First-principles data

According to DD-RSH-CAM, Al on S's site in MgAl2S4 (Pnma) (site 4c at 0.07 0.25 0.77) (remark: further charges may be stable) has a transition level ε(+3/+2) measured from the VBM of 2.29 eV, a transition level ε(+3/+2) measured down from the CBM of 2.44 eV, a transition level ε(+2/+1) measured from the VBM of 2.40 eV, a transition level ε(+2/+1) measured down from the CBM of 2.33 eV, a transition level ε(+1/0) measured from the VBM of 3.22 eV and a transition level ε(+1/0) measured down from the CBM of 1.52 eV.
At the r2SCAN+U level, Ni2CuAsO6 (P1) shows an average Bader charge of Cu of 1.28 e, an average Bader charge of Ni of 1.41 e, an average Bader charge of As of 2.82 e and an average Bader charge of O of -1.15 e.
According to r2SCAN, CaHfO3 (I4/mcm) has a cohesive energy including spin-orbit coupling of 6.91 eV per atom.
According to r2SCAN+rVV10, CdSr2As2 (Cmc21) has an effective mass of electrons of 0.15 m_0.
At the r2SCAN level, Sc3BiS6 (P21/m) shows a highest polar LO phonon frequency of 385 cm-1.
At the r2SCAN level, Ga4Pd6Sr (P-6m2) shows a calculated E_gap of 0.0 eV.
At the HSE06 level, ordered Sn0.375Ge0.25Si0.375 (P3m1) (remark: doubtful: it includes the strain energy of another functional's geometry) shows a formation energy of 0.2 eV per atom.
At the r2SCAN+rVV10 level, CrS2 (R3m) (T = 300 K) shows a percentage ratio of third-order to harmonic forces under classical thermal sampling of 15, a four-phonon scattering as a percentage of all scattering of heat-carrying phonons of 3 and a coherence contribution to lattice thermal conductivity in percent of 0.00.
At the r2SCAN level, the (110) surface of B2 PtAl (Pm-3m) (10.8 Å film) shows a calculated E_gap of 0.0 eV. In the lab, bulk PtAl (cubic chiral B20 (FeSi type), P213) shows a band gap of 0 eV (metallic, no gap).
According to r2SCAN, OsMgYb2O6 (R-3) has a n(Yb 5d) per atom summed over filled states of 1.0, an occupied Yb 5d band center relative to the valence band maximum of -5.08 eV, a n(Yb 4f) per atom summed over filled states of 13.4, an occupied Yb 4f band center relative to the valence band maximum of -1.15 eV, a n(Os 5d) per atom summed over filled states of 5.3 and an occupied Os 5d band center relative to the valence band maximum of -5.04 eV.
According to r2SCAN+rVV10, La3CaSb4 (Pm-3m) has a plasma frequency ωp of 2.64 eV, a Fermi-surface rms average of vF of 3.83 ×10⁵ m/s and a figure of merit ρ0λ of 28.4 ×10⁻¹⁶ Ω m².
According to r2SCAN with HSE06 band edges, SrSi/Si (111), with segregated F (remark: this method failed its lab check) has an Ec − EF at the interface of 0.68 eV and an EF − Ev at the interface of 0.44 eV.
At the G0W0 with the Bethe-Salpeter equation (from r2SCAN) level, ZrMo2O8 (Pmn21) shows a lowest G₀W₀-BSE excitation energy at Q = 0 of 4.16 eV and a calculated binding energy of the exciton associated with the optical gap of 1.42 eV.
At the HSE06 level, GdCd4O10B3 (Cm) shows a unit-cell edge length a of 7.943 angstrom, a unit-cell parameter b of 15.759 angstrom, a lattice parameter c of 3.534 angstrom and a β angle of 100.30 deg.
According to r2SCAN, In2ScN3 (Pnma) (nonmagnetic calculation) has a calculated direct band gap of 0.68 eV.
At the r2SCAN level, NiGeTe (P21/c) shows an absolute value of the nuclear quadrupole coupling constant of germanium of 52.6 MHz, a highest zero-field quadrupole resonance frequency of the Ge nuclei of 8.58 MHz, an electric field gradient (EFG) Vzz at tellurium nuclei of -6.85 ×10²¹ V/m² and a Te quadrupolar asymmetry parameter ηQ of 0.91.